Computed values

harmonic phonons in HSE06 (as a correction to r2SCAN's, with PBEsol's Born charges) predicts that orthorhombic perovskite GaGdO₃ has a phonon entropy at 298 K calculated with the HSE06 hybrid functional of 102.0 J/(mol K), a HSE06 harmonic constant-volume heat capacity CV at 298 K of 98.5 J/(mol K), a high-to-low edge ratio of the lowest-lying vibrational band gap with the HSE06 hybrid functional (1 for a gapless spectrum) of 1.05, a highest Γ-point phonon frequency without LO-TO splitting (HSE06) of 685 cm-1, a minimum phonon frequency ω_min from the HSE06 hybrid functional (negative if imaginary, otherwise 0) of 0 cm-1 and a lowest zone-center optical phonon frequency (HSE06, imaginary shown as negative) of 89 cm-1.
harmonic phonons in HSE06 (as a correction to r2SCAN's) gives alpha-Ga₂O₃ in R3̄c a phonon entropy at 298 K calculated with the HSE06 hybrid functional of 81.5 J/(mol K), a HSE06 harmonic constant-volume heat capacity CV at 298 K of 92.0 J/(mol K), a high-to-low edge ratio of the lowest-lying vibrational band gap with the HSE06 hybrid functional (1 for a gapless spectrum) of 1, a highest Γ-point phonon frequency without LO-TO splitting (HSE06) of 708 cm-1, a minimum phonon frequency ω_min from the HSE06 hybrid functional (negative if imaginary, otherwise 0) of 0 cm-1 and a lowest zone-center optical phonon frequency (HSE06, imaginary shown as negative) of 158 cm-1. In the lab, Ga2O3 (C2/m) shows a standard entropy of 84.68 J/(mol K) (298 K) and a heat capacity of 91.8 J/(mol K) (298 K). In the lab, Ga2O3 (corundum, R-3c) shows a highest zone-centre phonon of 686.7 cm⁻¹ (film, Raman scattering).
harmonic phonons in HSE06 (as a correction to r2SCAN's) gives ZnCu₂SiTe₂S₂ in C2 a phonon entropy at 298 K calculated with the HSE06 hybrid functional of 272.0 J/(mol K), a HSE06 harmonic constant-volume heat capacity CV at 298 K of 183.2 J/(mol K), a high-to-low edge ratio of the lowest-lying vibrational band gap with the HSE06 hybrid functional (1 for a gapless spectrum) of 1.06, a highest Γ-point phonon frequency without LO-TO splitting (HSE06) of 481 cm-1, a minimum phonon frequency ω_min from the HSE06 hybrid functional (negative if imaginary, otherwise 0) of 0 cm-1 and a lowest zone-center optical phonon frequency (HSE06, imaginary shown as negative) of 66 cm-1.
harmonic phonons in HSE06 (with PBEsol+U's Born charges) predicts that crednerite MnCuO₂ has a phonon entropy at 298 K calculated with the HSE06 hybrid functional of 84.4 J/(mol K), a HSE06 harmonic constant-volume heat capacity CV at 298 K of 76.8 J/(mol K), a high-to-low edge ratio of the lowest-lying vibrational band gap with the HSE06 hybrid functional (1 for a gapless spectrum) of 1, a highest Γ-point phonon frequency without LO-TO splitting (HSE06) of 711 cm-1, a minimum phonon frequency ω_min from the HSE06 hybrid functional (negative if imaginary, otherwise 0) of 0 cm-1 and a lowest zone-center optical phonon frequency (HSE06, imaginary shown as negative) of 123 cm-1. Experiment gives MnCuO2 (C2/m) a highest zone-centre phonon of 688.7 cm⁻¹ (powder, Raman scattering).
harmonic phonons in HSE06 (as a correction to r2SCAN's, with PBEsol+U's Born charges) gives NiMgGe₂O₆ in C2/c a phonon entropy at 298 K calculated with the HSE06 hybrid functional of 164 J/(mol K), a HSE06 harmonic constant-volume heat capacity CV at 298 K of 179 J/(mol K), a high-to-low edge ratio of the lowest-lying vibrational band gap with the HSE06 hybrid functional (1 for a gapless spectrum) of 1.03, a highest Γ-point phonon frequency without LO-TO splitting (HSE06) of 851 cm-1, a minimum phonon frequency ω_min from the HSE06 hybrid functional (negative if imaginary, otherwise 0) of 0 cm-1 and a lowest zone-center optical phonon frequency (HSE06, imaginary shown as negative) of 118 cm-1.
harmonic phonons in HSE06 (as a correction to r2SCAN's) predicts that Mg4ZnO5 in C2/m has a phonon entropy at 298 K calculated with the HSE06 hybrid functional of 154 J/(mol K), a HSE06 harmonic constant-volume heat capacity CV at 298 K of 189 J/(mol K), a high-to-low edge ratio of the lowest-lying vibrational band gap with the HSE06 hybrid functional (1 for a gapless spectrum) of 1, a highest Γ-point phonon frequency without LO-TO splitting (HSE06) of 602 cm-1, a minimum phonon frequency ω_min from the HSE06 hybrid functional (negative if imaginary, otherwise 0) of 0 cm-1 and a lowest zone-center optical phonon frequency (HSE06, imaginary shown as negative) of 151 cm-1.
harmonic phonons in HSE06 (as a correction to r2SCAN's) gives zinc-blende GeSi in F-43m a phonon entropy at 298 K calculated with the HSE06 hybrid functional of 48.8 J/(mol K), a HSE06 harmonic constant-volume heat capacity CV at 298 K of 42.6 J/(mol K), a high-to-low edge ratio of the lowest-lying vibrational band gap with the HSE06 hybrid functional (1 for a gapless spectrum) of 1.41, a highest Γ-point phonon frequency without LO-TO splitting (HSE06) of 422 cm-1, a minimum phonon frequency ω_min from the HSE06 hybrid functional (negative if imaginary, otherwise 0) of 0 cm-1 and a lowest zone-center optical phonon frequency (HSE06, imaginary shown as negative) of 422 cm-1. Experiment gives Si0.5Ge0.5 (diamond-type random alloy, Fd-3m) a highest zone-centre phonon of 490 cm⁻¹ (film, 300 K, Raman scattering).
harmonic phonons in HSE06 (as a correction to r2SCAN's) gives W₂La₂O₉ in P1̄ a phonon entropy at 298 K calculated with the HSE06 hybrid functional of 281 J/(mol K), a HSE06 harmonic constant-volume heat capacity CV at 298 K of 246 J/(mol K), a high-to-low edge ratio of the lowest-lying vibrational band gap with the HSE06 hybrid functional (1 for a gapless spectrum) of 1.08, a highest Γ-point phonon frequency without LO-TO splitting (HSE06) of 938 cm-1, a minimum phonon frequency ω_min from the HSE06 hybrid functional (negative if imaginary, otherwise 0) of 0 cm-1 and a lowest zone-center optical phonon frequency (HSE06, imaginary shown as negative) of 69 cm-1. Experiment gives it a standard entropy of 255 J/(mol K).
harmonic phonons in HSE06 (with PBEsol+U's Born charges) predicts that V₂Al₄O₉ in P3̄c1 has a phonon entropy at 298 K calculated with the HSE06 hybrid functional of 184 J/(mol K), a HSE06 harmonic constant-volume heat capacity CV at 298 K of 253 J/(mol K), a high-to-low edge ratio of the lowest-lying vibrational band gap with the HSE06 hybrid functional (1 for a gapless spectrum) of 1, a highest Γ-point phonon frequency without LO-TO splitting (HSE06) of 825 cm-1, a minimum phonon frequency ω_min from the HSE06 hybrid functional (negative if imaginary, otherwise 0) of 0 cm-1 and a lowest zone-center optical phonon frequency (HSE06, imaginary shown as negative) of 112 cm-1.
harmonic phonons in HSE06 (as a correction to r2SCAN's) gives Ag₂CaS₂ in P3̄m1 a phonon entropy at 298 K calculated with the HSE06 hybrid functional of 194.5 J/(mol K), a HSE06 harmonic constant-volume heat capacity CV at 298 K of 118.5 J/(mol K), a high-to-low edge ratio of the lowest-lying vibrational band gap with the HSE06 hybrid functional (1 for a gapless spectrum) of 1, a highest Γ-point phonon frequency without LO-TO splitting (HSE06) of 254 cm-1, a minimum phonon frequency ω_min from the HSE06 hybrid functional (negative if imaginary, otherwise 0) of 0 cm-1 and a lowest zone-center optical phonon frequency (HSE06, imaginary shown as negative) of 76 cm-1.
harmonic phonons in HSE06 (with PBEsol+U's Born charges) predicts that Fe₂Sr₃O₅ in Immm has a phonon entropy at 298 K calculated with the HSE06 hybrid functional of 250 J/(mol K), a HSE06 harmonic constant-volume heat capacity CV at 298 K of 215 J/(mol K), a high-to-low edge ratio of the lowest-lying vibrational band gap with the HSE06 hybrid functional (1 for a gapless spectrum) of 1, a highest Γ-point phonon frequency without LO-TO splitting (HSE06) of 576 cm-1, a minimum phonon frequency ω_min from the HSE06 hybrid functional (negative if imaginary, otherwise 0) of 0 cm-1 and a lowest zone-center optical phonon frequency (HSE06, imaginary shown as negative) of 81 cm-1.
harmonic phonons in HSE06 (with PBEsol+U's Born charges) predicts that V₂Ca₃O₇ in Cmc2₁ has a phonon entropy at 298 K calculated with the HSE06 hybrid functional of 228 J/(mol K), a HSE06 harmonic constant-volume heat capacity CV at 298 K of 234 J/(mol K), a high-to-low edge ratio of the lowest-lying vibrational band gap with the HSE06 hybrid functional (1 for a gapless spectrum) of 1, a highest Γ-point phonon frequency without LO-TO splitting (HSE06) of 820 cm-1, a minimum phonon frequency ω_min from the HSE06 hybrid functional (negative if imaginary, otherwise 0) of 0 cm-1 and a lowest zone-center optical phonon frequency (HSE06, imaginary shown as negative) of 95 cm-1.
harmonic phonons in HSE06 (as a correction to r2SCAN's) gives stishovite (SiO2) in P42/mnm a phonon entropy at 298 K calculated with the HSE06 hybrid functional of 23.7 J/(mol K), a HSE06 harmonic constant-volume heat capacity CV at 298 K of 40.5 J/(mol K), a high-to-low edge ratio of the lowest-lying vibrational band gap with the HSE06 hybrid functional (1 for a gapless spectrum) of 1, a highest Γ-point phonon frequency without LO-TO splitting (HSE06) of 965 cm-1, a minimum phonon frequency ω_min from the HSE06 hybrid functional (negative if imaginary, otherwise 0) of 0 cm-1 and a lowest zone-center optical phonon frequency (HSE06, imaginary shown as negative) of 233 cm-1. Experimentally, SiO2 (P42/mnm) has a standard entropy of 24 J/(mol K) (polycrystal, 298.15 K, thermal relaxation calorimetry), a heat capacity of 42.2 J/(mol K) (stishovite, 298 K, assessed from experimental data) and a highest zone-centre phonon of 967 cm⁻¹ (rutile (stishovite), Raman scattering).
harmonic phonons in HSE06 (as a correction to r2SCAN's) gives CdMg₂O₃ in P3̄m1 a phonon entropy at 298 K calculated with the HSE06 hybrid functional of 112.2 J/(mol K), a HSE06 harmonic constant-volume heat capacity CV at 298 K of 120.0 J/(mol K), a high-to-low edge ratio of the lowest-lying vibrational band gap with the HSE06 hybrid functional (1 for a gapless spectrum) of 1, a highest Γ-point phonon frequency without LO-TO splitting (HSE06) of 605 cm-1, a minimum phonon frequency ω_min from the HSE06 hybrid functional (negative if imaginary, otherwise 0) of 0 cm-1 and a lowest zone-center optical phonon frequency (HSE06, imaginary shown as negative) of 129 cm-1.
harmonic phonons in HSE06 (with PBEsol+U's Born charges) predicts that Cu₅O₁₀As₂ in P1̄ has a phonon entropy at 298 K calculated with the HSE06 hybrid functional of 352 J/(mol K), a HSE06 harmonic constant-volume heat capacity CV at 298 K of 316 J/(mol K), a high-to-low edge ratio of the lowest-lying vibrational band gap with the HSE06 hybrid functional (1 for a gapless spectrum) of 1.02, a highest Γ-point phonon frequency without LO-TO splitting (HSE06) of 870 cm-1, a minimum phonon frequency ω_min from the HSE06 hybrid functional (negative if imaginary, otherwise 0) of 0 cm-1 and a lowest zone-center optical phonon frequency (HSE06, imaginary shown as negative) of 66 cm-1.
harmonic phonons in HSE06 (with PBEsol+U's Born charges) predicts that fresnoite-type V₃K₂O₈ has a phonon entropy at 298 K calculated with the HSE06 hybrid functional of 320 J/(mol K), a HSE06 harmonic constant-volume heat capacity CV at 298 K of 243 J/(mol K), a high-to-low edge ratio of the lowest-lying vibrational band gap with the HSE06 hybrid functional (1 for a gapless spectrum) of 1.11, a highest Γ-point phonon frequency without LO-TO splitting (HSE06) of 1056 cm-1, a minimum phonon frequency ω_min from the HSE06 hybrid functional (negative if imaginary, otherwise 0) of 0 cm-1 and a lowest zone-center optical phonon frequency (HSE06, imaginary shown as negative) of 34 cm-1. Experiment gives it a highest zone-centre phonon of 972 cm⁻¹ (fresnoite, single crystal, polarised Raman scattering).
harmonic phonons in HSE06 (as a correction to r2SCAN's) predicts that Al8SiO14 in Pmc21 has a phonon entropy at 298 K calculated with the HSE06 hybrid functional of 278 J/(mol K), a HSE06 harmonic constant-volume heat capacity CV at 298 K of 361 J/(mol K), a high-to-low edge ratio of the lowest-lying vibrational band gap with the HSE06 hybrid functional (1 for a gapless spectrum) of 1.04, a highest Γ-point phonon frequency without LO-TO splitting (HSE06) of 1091 cm-1, a minimum phonon frequency ω_min from the HSE06 hybrid functional (negative if imaginary, otherwise 0) of 0 cm-1 and a lowest zone-center optical phonon frequency (HSE06, imaginary shown as negative) of 60 cm-1.
harmonic phonons in HSE06 (as a correction to r2SCAN's) gives MgZrB₂O₆ in R3̄ a phonon entropy at 298 K calculated with the HSE06 hybrid functional of 136 J/(mol K), a HSE06 harmonic constant-volume heat capacity CV at 298 K of 155 J/(mol K), a high-to-low edge ratio of the lowest-lying vibrational band gap with the HSE06 hybrid functional (1 for a gapless spectrum) of 1.26, a highest Γ-point phonon frequency without LO-TO splitting (HSE06) of 1258 cm-1, a minimum phonon frequency ω_min from the HSE06 hybrid functional (negative if imaginary, otherwise 0) of 0 cm-1 and a lowest zone-center optical phonon frequency (HSE06, imaginary shown as negative) of 181 cm-1.
harmonic phonons in HSE06 (as a correction to r2SCAN's) predicts that BaMg2O3 in Immm has a phonon entropy at 298 K calculated with the HSE06 hybrid functional of 122.4 J/(mol K), a HSE06 harmonic constant-volume heat capacity CV at 298 K of 120.0 J/(mol K), a high-to-low edge ratio of the lowest-lying vibrational band gap with the HSE06 hybrid functional (1 for a gapless spectrum) of 1, a highest Γ-point phonon frequency without LO-TO splitting (HSE06) of 527 cm-1, a minimum phonon frequency ω_min from the HSE06 hybrid functional (negative if imaginary, otherwise 0) of 0 cm-1 and a lowest zone-center optical phonon frequency (HSE06, imaginary shown as negative) of 105 cm-1.
harmonic phonons in HSE06 (as a correction to r2SCAN's) predicts that RhAgS₂ in P2₁/m has a phonon entropy at 298 K calculated with the HSE06 hybrid functional of 116.8 J/(mol K), a HSE06 harmonic constant-volume heat capacity CV at 298 K of 87.6 J/(mol K), a high-to-low edge ratio of the lowest-lying vibrational band gap with the HSE06 hybrid functional (1 for a gapless spectrum) of 1.15, a highest Γ-point phonon frequency without LO-TO splitting (HSE06) of 405 cm-1, a minimum phonon frequency ω_min from the HSE06 hybrid functional (negative if imaginary, otherwise 0) of 0 cm-1 and a lowest zone-center optical phonon frequency (HSE06, imaginary shown as negative) of 67 cm-1.
harmonic phonons in HSE06 (as a correction to r2SCAN's) gives LuLi₃O₃ in R3̄ a phonon entropy at 298 K calculated with the HSE06 hybrid functional of 116.9 J/(mol K), a HSE06 harmonic constant-volume heat capacity CV at 298 K of 130.9 J/(mol K), a high-to-low edge ratio of the lowest-lying vibrational band gap with the HSE06 hybrid functional (1 for a gapless spectrum) of 1.22, a highest Γ-point phonon frequency without LO-TO splitting (HSE06) of 610 cm-1, a minimum phonon frequency ω_min from the HSE06 hybrid functional (negative if imaginary, otherwise 0) of 0 cm-1 and a lowest zone-center optical phonon frequency (HSE06, imaginary shown as negative) of 112 cm-1.
harmonic phonons in HSE06 (with PBEsol+U's Born charges) gives V₄SrO₉ in P4/n a phonon entropy at 298 K calculated with the HSE06 hybrid functional of 259 J/(mol K), a HSE06 harmonic constant-volume heat capacity CV at 298 K of 253 J/(mol K), a high-to-low edge ratio of the lowest-lying vibrational band gap with the HSE06 hybrid functional (1 for a gapless spectrum) of 1.41, a highest Γ-point phonon frequency without LO-TO splitting (HSE06) of 1082 cm-1, a minimum phonon frequency ω_min from the HSE06 hybrid functional (negative if imaginary, otherwise 0) of 0 cm-1 and a lowest zone-center optical phonon frequency (HSE06, imaginary shown as negative) of 99 cm-1.
harmonic phonons in HSE06 (as a correction to r2SCAN's, with PBEsol+U's Born charges) predicts that double perovskite MoMnBa₂O₆ has a phonon entropy at 298 K calculated with the HSE06 hybrid functional of 250 J/(mol K), a HSE06 harmonic constant-volume heat capacity CV at 298 K of 205 J/(mol K), a high-to-low edge ratio of the lowest-lying vibrational band gap with the HSE06 hybrid functional (1 for a gapless spectrum) of 1.2, a highest Γ-point phonon frequency without LO-TO splitting (HSE06) of 803 cm-1, a minimum phonon frequency ω_min from the HSE06 hybrid functional (negative if imaginary, otherwise 0) of 0 cm-1 and a lowest zone-center optical phonon frequency (HSE06, imaginary shown as negative) of 90 cm-1.
harmonic phonons in HSE06 (as a correction to r2SCAN's) gives calcite-type AlBO₃ a phonon entropy at 298 K calculated with the HSE06 hybrid functional of 45.5 J/(mol K), a HSE06 harmonic constant-volume heat capacity CV at 298 K of 69.0 J/(mol K), a high-to-low edge ratio of the lowest-lying vibrational band gap with the HSE06 hybrid functional (1 for a gapless spectrum) of 1.03, a highest Γ-point phonon frequency without LO-TO splitting (HSE06) of 1286 cm-1, a minimum phonon frequency ω_min from the HSE06 hybrid functional (negative if imaginary, otherwise 0) of 0 cm-1 and a lowest zone-center optical phonon frequency (HSE06, imaginary shown as negative) of 319 cm-1.
harmonic phonons in HSE06 (as a correction to r2SCAN's) gives RaF2 in Fm-3m a phonon entropy at 298 K calculated with the HSE06 hybrid functional of 107.1 J/(mol K), a HSE06 harmonic constant-volume heat capacity CV at 298 K of 70.5 J/(mol K), a high-to-low edge ratio of the lowest-lying vibrational band gap with the HSE06 hybrid functional (1 for a gapless spectrum) of 1.16, a highest Γ-point phonon frequency without LO-TO splitting (HSE06) of 223 cm-1, a minimum phonon frequency ω_min from the HSE06 hybrid functional (negative if imaginary, otherwise 0) of 0 cm-1 and a lowest zone-center optical phonon frequency (HSE06, imaginary shown as negative) of 159 cm-1.
harmonic phonons in HSE06 (as a correction to r2SCAN's) predicts that Ga₂Si₂O₇ in P2₁/c has a phonon entropy at 298 K calculated with the HSE06 hybrid functional of 164 J/(mol K), a HSE06 harmonic constant-volume heat capacity CV at 298 K of 178 J/(mol K), a high-to-low edge ratio of the lowest-lying vibrational band gap with the HSE06 hybrid functional (1 for a gapless spectrum) of 1.04, a highest Γ-point phonon frequency without LO-TO splitting (HSE06) of 1198 cm-1, a minimum phonon frequency ω_min from the HSE06 hybrid functional (negative if imaginary, otherwise 0) of 0 cm-1 and a lowest zone-center optical phonon frequency (HSE06, imaginary shown as negative) of 101 cm-1.
harmonic phonons in HSE06 (as a correction to r2SCAN's) gives Li₂SiS₃ in Cmc2₁ a phonon entropy at 298 K calculated with the HSE06 hybrid functional of 138.6 J/(mol K), a HSE06 harmonic constant-volume heat capacity CV at 298 K of 124.2 J/(mol K), a high-to-low edge ratio of the lowest-lying vibrational band gap with the HSE06 hybrid functional (1 for a gapless spectrum) of 1.08, a highest Γ-point phonon frequency without LO-TO splitting (HSE06) of 598 cm-1, a minimum phonon frequency ω_min from the HSE06 hybrid functional (negative if imaginary, otherwise 0) of 0 cm-1 and a lowest zone-center optical phonon frequency (HSE06, imaginary shown as negative) of 95 cm-1.
harmonic phonons in HSE06 (as a correction to r2SCAN's) predicts that phenakite-type MoLi₂O₄ has a phonon entropy at 298 K calculated with the HSE06 hybrid functional of 130.2 J/(mol K), a HSE06 harmonic constant-volume heat capacity CV at 298 K of 126.0 J/(mol K), a high-to-low edge ratio of the lowest-lying vibrational band gap with the HSE06 hybrid functional (1 for a gapless spectrum) of 1.14, a highest Γ-point phonon frequency without LO-TO splitting (HSE06) of 955 cm-1, a minimum phonon frequency ω_min from the HSE06 hybrid functional (negative if imaginary, otherwise 0) of 0 cm-1 and a lowest zone-center optical phonon frequency (HSE06, imaginary shown as negative) of 60 cm-1. Measurements on it find a standard entropy of 30 cal/(mol K) (298 K) and a heat capacity of 132.4 J/(mol K) (298.15 K, low-temperature calorimetry).
harmonic phonons in HSE06 (as a correction to r2SCAN's) gives dolomite-type BaTiB₂O₆ in R3̄ a phonon entropy at 298 K calculated with the HSE06 hybrid functional of 177 J/(mol K), a HSE06 harmonic constant-volume heat capacity CV at 298 K of 160 J/(mol K), a high-to-low edge ratio of the lowest-lying vibrational band gap with the HSE06 hybrid functional (1 for a gapless spectrum) of 1.17, a highest Γ-point phonon frequency without LO-TO splitting (HSE06) of 1251 cm-1, a minimum phonon frequency ω_min from the HSE06 hybrid functional (negative if imaginary, otherwise 0) of 0 cm-1 and a lowest zone-center optical phonon frequency (HSE06, imaginary shown as negative) of 90 cm-1.
harmonic phonons in HSE06 (as a correction to r2SCAN's) gives SrGeB₂O₆ in R3̄ a phonon entropy at 298 K calculated with the HSE06 hybrid functional of 147 J/(mol K), a HSE06 harmonic constant-volume heat capacity CV at 298 K of 154 J/(mol K), a high-to-low edge ratio of the lowest-lying vibrational band gap with the HSE06 hybrid functional (1 for a gapless spectrum) of 1.08, a highest Γ-point phonon frequency without LO-TO splitting (HSE06) of 1264 cm-1, a minimum phonon frequency ω_min from the HSE06 hybrid functional (negative if imaginary, otherwise 0) of 0 cm-1 and a lowest zone-center optical phonon frequency (HSE06, imaginary shown as negative) of 128 cm-1.
harmonic phonons in HSE06 (as a correction to r2SCAN's, with PBEsol+U's Born charges) predicts that 3R-CrCuO₂ has a phonon entropy at 298 K calculated with the HSE06 hybrid functional of 73.2 J/(mol K), a HSE06 harmonic constant-volume heat capacity CV at 298 K of 73.6 J/(mol K), a high-to-low edge ratio of the lowest-lying vibrational band gap with the HSE06 hybrid functional (1 for a gapless spectrum) of 1, a minimum phonon frequency ω_min from the HSE06 hybrid functional (negative if imaginary, otherwise 0) of 0 cm-1, a HSE06 mean phonon frequency ⟨ω⟩ of 381 cm-1 and a zero-point vibrational energy calculated with HSE06 of 70.8 meV/atom. As measured, it has a heat capacity of 76.52 J/(mol K) (powder, 298.15 K, DSC and drop calorimetry).
harmonic phonons in HSE06 (as a correction to r2SCAN's) gives HfMgO₃ in R3c a phonon entropy at 298 K calculated with the HSE06 hybrid functional of 88.5 J/(mol K), a HSE06 harmonic constant-volume heat capacity CV at 298 K of 94.5 J/(mol K), a high-to-low edge ratio of the lowest-lying vibrational band gap with the HSE06 hybrid functional (1 for a gapless spectrum) of 1.33, a highest Γ-point phonon frequency without LO-TO splitting (HSE06) of 767 cm-1, a minimum phonon frequency ω_min from the HSE06 hybrid functional (negative if imaginary, otherwise 0) of 0 cm-1 and a lowest zone-center optical phonon frequency (HSE06, imaginary shown as negative) of 160 cm-1.